Simulation summary

r2SCAN+rVV10 with HSE06 band edges gives a Se vacancy defect in silicon(IV) selenide (P2$_{1}$/c, No. 14) (on the 4e position, fractional coordinates 0.49, 0.19, 0.73) a trap level E$_{t}$ − E$_{v}$ (+2/0) of 0.22 eV, a trap depth E$_{c}$ − E$_{t}$ (+2/0) of 3.02 eV, a trap level E$_{t}$ − E$_{v}$ (0/−1) of 2.65 eV, a trap depth E$_{c}$ − E$_{t}$ (0/−1) of 0.60 eV, a trap level E$_{t}$ − E$_{v}$ (−1/−2) of 3.00 eV and a trap depth E$_{c}$ − E$_{t}$ (−1/−2) of 0.24 eV. r²SCAN predicts that CaBi$_{2}$SnO$_{8}$ (Cmmm, No. 65) (evaluated at temperature T = 600 K) has a cutoff frequency for 50% of the phonon heat transport in 100 nm grains of 73 cm-1 and a cutoff frequency for 90% of the phonon heat transport in 100 nm grains of 207 cm-1. PBEsol gives the (10$\bar{1}$0) Hf$_{3}$IrAl$_{3}$Si$_{2}$ surface (P$\bar{6}$2m, No. 189) (22.7 Å thin film) a surface energy γ of 1.7 J/m2. r²SCAN predicts that Ba$_{2}$UZnO$_{6}$ (Fm$\bar{3}$m, No. 225) (+4.5% biaxial strain parallel to (001)) (remark: without LO-TO splitting) has a highest phonon wavenumber at q = 0 (without LO–TO splitting) of 737 cm-1. As measured, unstrained Ba2UZnO6 (Fm-3m) has a highest zone-centre phonon of 762 cm⁻¹ (powder, Raman). r²SCAN predicts that VMo$_{2}$Al (Ama2, No. 40) has an elastic tensor component C$_{11}$ of 422 GPa, an elastic tensor component C$_{12}$ of 121 GPa, an elastic tensor component C$_{13}$ of 119 GPa, an elastic tensor component C$_{22}$ of 366 GPa, an elastic tensor component C$_{23}$ of 163 GPa and an elastic tensor component C$_{33}$ of 361 GPa. r²SCAN gives copper silver sulfide (Fddd, No. 70) a m$_{e}$* along b of 0.14 m0, a m$_{e}$* along c of 0.25 m0 and a m$_{e}$* along a of 0.57 m0. HSE06 gives Cu$_{3}$Pt$_{2}$GaIr$_{6}$S$_{16}$ (I$\bar{4}$2m, No. 121) a computed lowest direct bandgap of 1.34 eV, a computed E$_{gap}$ with SO coupling of 1.38 eV, a ρ of 7.84 g/cc and a decomposition energy (negative if stable) of 0 meV per atom. r²SCAN gives Cr$_{3}$Fe (Cmmm, No. 65) a formation energy of 0.2 eV/atom. r²SCAN gives Ba8SrPd4 (C2/m) a resistivity × MFP, worst axis of 82.5 ×10⁻¹⁶ Ω m² and a degree of spin polarization of the current of -7 %. r²SCAN gives KNaCmF$_{6}$ (P$\bar{3}$, No. 147) a Cm spin moment magnitude (with SOC) of 5.36 μB and a total spin moment (SOC included) of 5.79 μB per formula unit. r²SCAN predicts that the (0001) Zr$_{5}$Sn$_{3}$S surface (P6$_{3}$/mcm, No. 193) (terminated by a half layer of Zr$_{2}$S over Zr$_{3}$Sn$_{3}$) has a tensile surface stress τ averaged over in-plane directions of 1.0 N/m. r2SCAN+rVV10 predicts that La6PdTe2 (P-62m) has a μ_0M_s of 0.012 T and a spin polarization at the Fermi level of -3 %. PBEsol+DMFT at 600 K with a fixed double counting predicts that Ni$_{2}$Pd$_{3}$Cu (P$\bar{3}$m1, No. 164) (double counting: fixed, bands: pbesol, kelvin: 600) has a smaller of the magnetic-ion shares of the valence and conduction band edge states in DMFT, taken as 0 when no gap exists or a wide band sets it of 0.00 %. r²SCAN gives Ba$_{2}$MgPt$_{2}$ (Immm, No. 71) a formation energy of -0.7 eV/atom. r2SCAN+rVV10 gives Ba$_{3}$BiN (P6$_{3}$/mmc, No. 194) (evaluated at temperature T = 300 K) a median v$_{g}$ (heat carriers, lowest-κ direction) of 1.1 km/s and a median phonon scattering time for heat-carrying modes in the direction of poorest heat conduction of 8.8 ps. PBEsol predicts that BaPtP$_{2}$ (P2/m, No. 10) has a wavenumber of the lowest-lying optical phonon at the Brillouin zone centre (negative if imaginary) of 76.90 cm-1. r2SCAN+U gives the (0001) surface of CoSnF6 (R-3) (ending in half a plane of Co over 3 F) a tensile surface stress τ averaged over in-plane directions of 0.1 N/m. r²SCAN gives HfNb$_{2}$Zn (P4/mmm, No. 123) (remark: elastically unstable) an elastic tensor component C$_{11}$ of 151 GPa, an elastic tensor component C$_{12}$ of 184 GPa, an elastic tensor component C$_{13}$ of 104 GPa, an elastic tensor component C$_{33}$ of 203 GPa, an elastic tensor component C$_{44}$ of 72.7 GPa and an elastic tensor component C$_{66}$ of 109 GPa. r2SCAN with spin–orbit coupling predicts that conduction-band electrons in Sr$_{2}$AgCuO$_{4}$ (P4/mmm, No. 123) (remark: The undoped crystal's own electrons and holes change the coefficient by 10 μV/K or more up to 10²¹ per cm³ at 300 K, up to 10²¹ at 600 K and up to 10²¹ at 900 K, and the second set's often at heavier doping and lower temperature too. Those values, of which some even have their sign reversed, hang on the overlap, and on giving electrons and holes the same relaxation time. r2SCAN can close a real gap. HSE06 gives these bands no gap) has a S (900 K, doping 1e+18 cm⁻³) of 18 uV/K, a S (900 K, doping 1e+19 cm⁻³) of 18 uV/K, a S (900 K, doping 1e+20 cm⁻³) of 18 uV/K and a S (900 K, doping 1e+21 cm⁻³) of 19 uV/K. rMS-RPBEl gives Rb$_{2}$TiCl$_{5}$ (P4/mmm, No. 123) a magnetic moment of 0.1 μB per atom. r²SCAN gives the (110) Mg$_{3}$Nb$_{2}$O$_{8}$ surface (C2/m, No. 12) (terminated by a half layer of Mg over O, O, Mg and Nb, from the bulk band edges) a surface electron affinity of 1.4 eV. r2SCAN+U predicts that Sr2CoWO6 (C2/m) has an electron effective mass m* of 1.90 m0. r²SCAN gives Au2DySi2 (I4/mmm) an electron occupation of the 5d subshell per dysprosium atom of 2.2, an occupied Dy 5d band center relative to the Fermi level of -3.12 eV, an electron occupation of the 5d subshell per gold atom of 9.6, an occupied Au 5d band center relative to the Fermi level of -5.94 eV, an electron occupation of the 3p subshell per silicon atom of 3.2 and an occupied Si 3p band center relative to the Fermi level of -4.43 eV. r²SCAN gives Tm$_{2}$Cu$_{2}$O$_{5}$ (Pna2$_{1}$, No. 33) an E(VB) − E(VB−1) in the spin channel of the valence-band maximum of 0.00 eV.